DFT results

At the r2SCAN meta-GGA level, Fe2Pt2O7 (Fd-3m) shows an AFM ordering temperature (T_N) of 33 K. At the r2SCAN meta-GGA level, ScNbGe (I4/mmm) shows an AFM ordering temperature (T_N) of 134 K, a mean-field ordering temperature of 173 K, a θ_CW of 142 K and an energy width of the spin-wave spectrum of 295 meV. At the r2SCAN meta-GGA level, VSbSe4 (C2/m) shows an AFM ordering temperature (T_N) of 132 K, a mean-field ordering temperature of 254 K, a θ_CW of -174 K, an energy width of the spin-wave spectrum of 93 meV and a maximum magnon velocity of 66 km/s. At the r2SCAN meta-GGA level, CoZnGa (Pmmm) (remark: The state that began with all its spins parallel has lost its moments, and lies 36 meV per spin above this order in r2SCAN, which is far less than parallel spins do in the model. So its spins don't follow the model, and none of these values can be relied on) shows an AFM ordering temperature (T_N) of 673 K, a mean-field ordering temperature of 805 K, a θ_CW of -343 K and an energy width of the spin-wave spectrum of 719 meV. According to r2SCAN meta-GGA, Na2LiIrO4 (P2/m) has an AFM ordering temperature (T_N) of 49 K, a mean-field ordering temperature of 72 K, a θ_CW of -24 K, an energy width of the spin-wave spectrum of 30 meV, a maximum magnon velocity of 8.1 km/s and a spin-wave velocity along the slowest direction of 3.2 km/s. At the r2SCAN+U level, Ni2Ge3O8 (C2/m) shows an AFM ordering temperature (T_N) of 9.4 K, a mean-field ordering temperature of 20 K, a θ_CW of 2.9 K, an energy width of the spin-wave spectrum of 9.4 meV, a maximum magnon velocity of 2.0 km/s and a spin-wave velocity along the slowest direction of 0.31 km/s. According to r2SCAN meta-GGA, Y3FeAl3Ge2 (P-62m) has an AFM ordering temperature (T_N) of 192 K, a mean-field ordering temperature of 901 K, a θ_CW of -1060 K, an energy width of the spin-wave spectrum of 215 meV, a maximum magnon velocity of 130 km/s and a spin-wave velocity along the slowest direction of 28 km/s. According to r2SCAN+U, ZnCoF6 (R-3) has an AFM ordering temperature (T_N) of 0.71 K, a mean-field ordering temperature of 1.5 K, a θ_CW of -5.5 K, an energy width of the spin-wave spectrum of 1.8 meV, a maximum magnon velocity of 1.2 km/s and a spin-wave velocity along the slowest direction of 0.17 km/s. As measured, Cu2FeSiS4 (Pmn21) has a Néel temperature of 14 K (from the magnetic susceptibility, on a powder) and a Curie-Weiss temperature of -19.5 K (from the magnetic susceptibility, on a polycrystal). According to r2SCAN meta-GGA, Cu2FeSiS4 (Pmn21) has an AFM ordering temperature (T_N) of 19 K, a mean-field ordering temperature of 28 K, a θ_CW of -32 K, an energy width of the spin-wave spectrum of 4.0 meV, a maximum magnon velocity of 2.6 km/s and a spin-wave velocity along the slowest direction of 1.6 km/s. At the r2SCAN meta-GGA level, AgIrTeO6 (P-31c) shows an AFM ordering temperature (T_N) of 99 K, a mean-field ordering temperature of 130 K, a θ_CW of -56 K, an energy width of the spin-wave spectrum of 54 meV, a maximum magnon velocity of 20 km/s and a spin-wave velocity along the slowest direction of 11 km/s. According to r2SCAN+U, Mg2NbMoO6 (R3) has an AFM ordering temperature (T_N) of 19 K, a mean-field ordering temperature of 25 K, a θ_CW of -24 K, an energy width of the spin-wave spectrum of 4.4 meV, a maximum magnon velocity of 3.0 km/s and a spin-wave velocity along the slowest direction of 1.7 km/s. At the r2SCAN+U+rVV10 level, ammineite (Cu(NH3)2Cl2) shows an AFM ordering temperature (T_N) of 17 K, a mean-field ordering temperature of 27 K, a θ_CW of -24 K, an energy width of the spin-wave spectrum of 15 meV, a maximum magnon velocity of 11 km/s and a spin-wave velocity along the slowest direction of 1.5 km/s.